Within HSE06, Sn2Si3Ge5 in R3m is found to have a computed minimum vertical band gap of 0.310 eV and a hole effective mass (harmonic mean over directions) of 0.103 m0. Within HSE06, open-framework Si (Si24) in Cmcm (under uniaxial strain of -0.8% in the [001] direction) is found to have a computed minimum vertical band gap of 1.111 eV, a hole effective mass (harmonic mean over directions) of 0.294 m0, an elastic strain energy of 0.622 meV atom⁻¹ and a uniaxial stress (tension positive) of -1.129 GPa. When unstrained Si (Cmcm) is measured, the smallest direct gap is 1.39 eV (powder, optical absorption edge). When unstrained Si (phase not stated) is measured, the hole mass is 0.16 m_e (lowest hole mass).